compound  space group  method  mean coefficient of linear thermal expansion at T = 300 K [ppm/°C]  average Grüneisen parameter at 300 K  isobaric heat capacity Cp at T = 300 K [J/(mol K)]  standard entropy at 298.15 K [J/(mol K)]  experimental value
YMg  R-3m, rhombohedral  PBEsol  14.27  1.206  49.80  73.96  -
B2 TiRu  Pm-3m  PET-OMAD-S (machine-learned potential)  7.758  1.787  46.16  53.68  -
KF (potassium fluoride)  Fm-3m, cubic  PET-OMAD-S (machine-learned potential)  38.21  1.715  50.18  68.34  linear thermal expansion coefficient = 31.4 10⁻⁶/K (cubic), Grüneisen parameter = 1.45 (298.15 K, thermodynamic), heat capacity = 49.04 J/(mol K) (298 K), standard entropy = 66.6 J/(mol K) (298.15 K, evaluated compilation)
CsLaS2  R-3m, rhombohedral  PBEsol  13.86  1.340  97.12  159.20  -
IrRh3Al4  Im-3m, cubic  PBEsol  8.376  1.974  181.92  204.64  -
rock-salt cesium iodide (CsI)  -  PBEsol  40.57  1.658  52.64  126.20  CsI (Pm-3m): linear thermal expansion coefficient = 48.6 10⁻⁶/K (300 K), Grüneisen parameter = 2 (expansion), heat capacity = 52.18 J/(mol K) (293 K), standard entropy = 29.41 cal/(mol K) (298 K)
zinc-blende cadmium sulfide (CdS)  F-43m, cubic  PBEsol  3.708  0.445  46.32  72.50  CdS (P63mc): Grüneisen parameter = 0.61 (298 K), heat capacity = 48.7 J/(mol K) (298 K); CdS (hexagonal, P63mc): linear thermal expansion coefficient = 4 10⁻⁶/K (300 K); CdS (wurtzite, P63mc): standard entropy = 71 J/(mol K) (298 K)
ZrOs  Pm-3m  PET-OMAD-S (machine-learned potential)  6.394  1.722  47.72  66.44  -
cubic boron antimonide (BSb)  -  PET-OMAD-S (machine-learned potential)  4.821  0.818  37.82  43.08  -
Cs2KLa3S6  C2/m, monoclinic  PBEsol  14.71  1.378  291.5  464.6  -
ZnHgTe2  P-4m2, tetragonal  PBEsol  7.285  0.776  97.64  187.84  -
Li4Zn4PN3  P-43m, cubic  PBEsol  18.26  1.865  249.6  256.0  -